Simulation summary

Q: What does r²SCAN give for hexagonal Y-Rh-Ir-Zn compound Y3Rh2IrZn3 [P-62m, No. 189]?
A: The orbital-resolved DOS at EF for Y 4d (eV⁻¹ per Y atom) is 0.60, the orbital-resolved DOS at EF for Rh 4d (eV⁻¹ per Rh atom) is 0.32, the orbital-resolved DOS at EF for Ir 5d (eV⁻¹ per Ir atom) is 0.31 and the orbital-resolved DOS at EF for Zn 3d (eV⁻¹ per Zn atom) is 0.010.

Q: What does r²SCAN give for orthorhombic Rh-Pd-Pt compound Rh5PdPt6 [Immm, No. 71]?
A: The total DOS at the Fermi energy calculated with SOC is 1.62 per eV per atom.

Q: What does r²SCAN+SOC give for mobile holes (h⁺) in MgSiO3 ilmenite?
A: The Seebeck coefficient α for a doping density of 1e+18/cm³ at 600 K is 874 μV/K, the Seebeck coefficient α for a doping density of 1e+19/cm³ at 600 K is 676 μV/K, the Seebeck coefficient α for a doping density of 1e+20/cm³ at 600 K is 477 μV/K and the Seebeck coefficient α for a doping density of 1e+21/cm³ at 600 K is 280 μV/K.

Task: estimate the PBEsol result for KLuTe2 [R-3m].
Answer: mass density 5.857 g/cc, mean NN distance 3.130 Å, a 4.353 Å, c 24.32 Å and mean Lu-site bond distance (CN = 6) 3.020 Å

Q: What does r²SCAN give for hexagonal Sr3FeN3 (strontium iron nitride) [P63/m, No. 176] (remark: metallic, and in good metals electrons carry most of the heat)?
A: The B/G ratio is 1.67, the longitudinal sound velocity is 4.91 km/s, the vt is 2.83 km/s, the Debye velocity is 3.14 km/s, the Debye temperature TD is 351 K and the minimum lattice thermal conductivity is 0.83 W/m-K.

Q: What does rev-vdW-DF2 give for PtTaSe4 [C2/m]?
A: The volume per atom is 22.5 A^3/atom.

Q: What does r²SCAN give for tetragonal Pd-Au-Zn compound PdAu4Zn5 [P4/mmm, No. 123]?
A: The occupation n_4d per Pd atom is 9.6, the normalized first moment of the occupied Pd 4d projected density of states about EF is -3.24 eV, the occupation n_5d per Au atom is 9.8, the normalized first moment of the occupied Au 5d projected density of states about EF is -5.13 eV, the occupation n_3d per Zn atom is 10 and the normalized first moment of the occupied Zn 3d projected density of states about EF is -7.81 eV.

Task: estimate the r²SCAN with HSE06 band edges result for a potassium-site vacancy (VK) in monoclinic KC3O4N3 [C2/m, No. 12] (in equilibrium with the competing phases the host would decompose into) (remark: further charges may be stable).
Answer: formation energy for EF in the middle of the band gap 1.78 eV

Q: What does r²SCAN give for LaSiBO5 [P31]?
A: The elastic stiffness constant C11 is 225 GPa, the elastic stiffness constant C12 is 78.8 GPa, the elastic stiffness constant C13 is 123 GPa, the elastic stiffness constant C33 is 275 GPa, the elastic stiffness constant C44 is 70.1 GPa and the elastic stiffness constant C14 is -3.9 GPa.

Task: estimate the r²SCAN result for hexagonal Ta-Al compound TaAl5 [P6322, No. 182].
Answer: occupation n_5d per Ta atom 4.5, normalized first moment of the occupied Ta 5d projected density of states about EF -1.69 eV, occupation n_3p per Al atom 2.1 and normalized first moment of the occupied Al 3p projected density of states about EF -3.84 eV

Task: estimate the r²SCAN result for orthorhombic ZrGe7 (zirconium germanide) [Cmcm, No. 63].
Answer: volume per atom 21.5 A^3/atom

Q: What does r²SCAN give for monoclinic LiLa2NpS6 (lithium lanthanum neptunium sulfide) [P21/c, No. 14]?
A: The absolute local spin moment on Np including SOC is 2.12 μ_B.

Q: What does HSE06 give for a tin-on-copper antisite defect (SnCu) in orthorhombic Cu2CdSnS4 (copper cadmium tin sulfide) [Pmn21, No. 31] (remark: further charges may be stable)?
A: The donor level (+1/0) above Ev is 1.12 eV and the donor level (+1/0) below Ec is 0.01 eV.

Q: What does PBEsol give for monoclinic Ir-Rh-Cu compound Ir2RhCu21 [P2/m, No. 10]?
A: The density of states within about 0.4 eV of the Fermi energy is 0.501 states/eV per atom.

Task: estimate the r²SCAN result for tetragonal ordered BaAg2In0.5Ga1.5 [P-4m2, No. 115].
Answer: transverse contraction ratio 0.39, mass density 7.04 g/cc and bulk modulus (K) 53.7 GPa

Task: estimate the PBEsol result for tetragonal Be-Nb-V compound Be12Nb17V [P4/m, No. 83].
Answer: density of states within about 0.4 eV of the Fermi energy 0.915 states/eV per atom

In the lab, CaCO3 (Pnma) shows a volume of 11.35 Å³/atom (diffraction).
Q: What does r²SCAN give for aragonite (CaCO3)?
A: The volume per atom is 11.2 A^3/atom.

Q: What does a dielectric-dependent hybrid+SOC give for the BaZr0.5Ti0.5O3/LaSc0.75Lu0.25O3 heterojunction (substrate: BaSnO3(001))?
A: The computed band gap of BaZr0.5Ti0.5O3 is 4.028 eV and the computed band gap of LaSc0.75Lu0.25O3 is 5.999 eV.

Task: estimate the r²SCAN result for cubic CoRuGaSi (cobalt ruthenium gallium silicide) [F-43m, No. 216].
Answer: absorption cross section per particle volume (C_abs/V) for a small sphere immersed in water, 400 to 700 nm 15 μm²/μm³ and absorption cross section per particle volume (C_abs/V) for a small sphere immersed in water, 700 to 1350 nm 5.9 μm²/μm³

Task: estimate the r²SCAN result for triclinic ordered CaZr0.25Ti0.75SiO5 [P-1, No. 2].
Answer: Zr-site Vzz -8.52 ×10²¹ V/m², asymmetry parameter η of the Zr EFG tensor 0.28, Zr quadrupolar coupling magnitude 36.2 MHz and max. NQR freq. (Zr) 10.7 MHz

Q: What does r²SCAN give for rhombohedral Y-Sc-Al compound Y3ScAl8 [R3m, No. 160]?
A: The reflectance at 450 nm is 55 %, the reflectance at 550 nm is 64 %, the reflectance at 633 nm is 62 % and the reflectance at 650 nm is 61 %.

Task: estimate the r²SCAN+SOC result for CsLuCr2O8 [P-3m1].
Answer: r²SCAN energy gap with spin-orbit interaction 2.87 eV

Task: estimate the r²SCAN+rVV10 result for InTe(111) deposited on CaZn2P2(10-11).
Answer: shortest interatomic distance across the interface 2.66 Å and interface dipole Δ 0.12 eV

Measurements on TiP2O7 (cubic, Pa-3) find a density of 3.106 g/cm³ (x-ray data).
Q: What does r²SCAN give for monoclinic TiP2O7 [P21/c, No. 14]?
A: The E_hull is 0.0 meV/atom, the cohesive energy per atom is 5.82 eV per atom and the mass density is 2.76 g/cc.